Rh₂FeSi [Cmcm, No. 63] by hybrid DFT (HSE06) => computed bandgap 0.00 eV
BaCrVOS₂ [Imma, No. 74] by DFT (r2SCAN) => magnetic moment 0.00 μB per atom
barium bismuth oxide [P-1, No. 2] by DFT (LDA) (remark: doubtful: it includes the strain energy of another functional's geometry) => heat of formation -2.16 eV atom⁻¹
Mg₂HgZnSe₄ [I-42m, No. 121] by r2SCAN+rVV10 => κL along a at 300 K (BTE, r2SCAN) 2.49 W m-1 K-1, r2SCAN lattice thermal conductivity κL in the b direction at 300 K from the phonon Boltzmann equation 2.49 W m-1 K-1, lattice thermal conductivity along the c axis at 300 K (BTE, r2SCAN) 2.08 W m-1 K-1, phonon mean-free-path at a normalised accumulated thermal conductivity of 0.5 at 300 K (Peierls–Boltzmann equation, r²SCAN) 33.5 nm, average LTC at 300 K excluding isotope scattering, from r2SCAN Boltzmann transport calculations 2.41 W m-1 K-1, τ_4ph⁻¹/τ_tot⁻¹ for heat-carrying modes (r2SCAN-BTE, T = 300 K) 25.3 %
ordered CrSe₁.₅S₀.₅ [Cm, No. 8] by DFT (LDA) => magnetic moment 0.00 μB per atom
RbCsTe [P4/nmm, No. 129] by hybrid DFT (HSE06) => D_calc 3.702 g/cm^3, nearest-neighbor distance averaged over all atoms 3.637 Å, a-axis length 5.654 Å, length of lattice vector c 9.707 Å, average nearest-neighbor distance at the 4-coordinate Cs site 3.761 Å
Mg₄S₂SeTe [I-42m, No. 121] by DFT (r2SCAN) => lowest zone-centre optic mode frequency (negative when imaginary) 93.44 cm⁻¹, mean electronic dielectric constant ε∞ 4.258, direction-averaged n(0) 2.063, birefringence Δn (ne − no) 0.009
BaAuH3 [R3m] by SG4 => harmonic average of the effective mass of holes over crystal directions 1.222 m0, VRH shear modulus G 14.47 GPa, VRH Young's modulus 37.18 GPa, C11 66.70 GPa, C12 26.52 GPa
Sc₂PtAl₃ [R-3m, No. 166] by DFT (r2SCAN) => minimum platinum–aluminum bond distance d_min 2.62 Å, minimum scandium–aluminum bond distance d_min 3.06 Å
V₃FeN [Cmcm, No. 63] by MACE-MPA-0 (machine-learned potential) => VRH shear modulus G 63.71 GPa, VRH Young's modulus 170.4 GPa, Hill-averaged Poisson ratio 0.337, longitudinal wave velocity of the polycrystalline aggregate 6.190 km/s, aggregate shear-wave velocity VS 3.068 km/s, elastic-constant Debye temperature TD 462.0 K
MgIn₂Se₂S₂ [R-3m, No. 166] by DFT (r2SCAN) => volume 26.3 Å3/atom
digallium trisulfide [I4₁md, No. 109] by r2SCAN and r2SCAN+rVV10 (remark: signs depend on the cell's orientation) => bare electronic contribution to r33 -1.26 pm/V, bare electronic contribution to r51 0.37 pm/V, bare electronic contribution to r13 0.36 pm/V
ordered Mg₀.₅Zn₀.₅Se [I-42d, No. 122], Zn 2p core level, reference: zinc, in space group 194 by DFT (r2SCAN) => core-level binding energy referenced to the VBM 1020.90 eV, ΔBE -0.90 eV, core-level shift excluding final-state screening -2.17 eV, core-hole screening contribution to the binding energy shift 1.27 eV
amorphous Hf93Zr7 oxide by r2SCAN+rVV10 (remark: a learned potential made the glass; this method failed its lab check; its conductivities tend to be low) => Allen–Feldman (AF) thermal conductivity at T = 300 K 0.875 W m-1 K-1, thermal diffusivity D at T = 300 K 0.341 mm²/s
CuInGeSe4 [I-4], at 300 K by r2SCAN+rVV10 => cubic-to-harmonic force ratio in percent at classical thermal displacements 20, percent of heat-carrying phonon scattering due to four-phonon processes 14, 100 × κC/(κP + κC) 1
Heusler Mn2VGa [Fm-3m] by r2SCAN+D4 => a-axis length 6.027 Å; vs experiment: a = 5.905 Å (polycrystal, X-ray diffraction)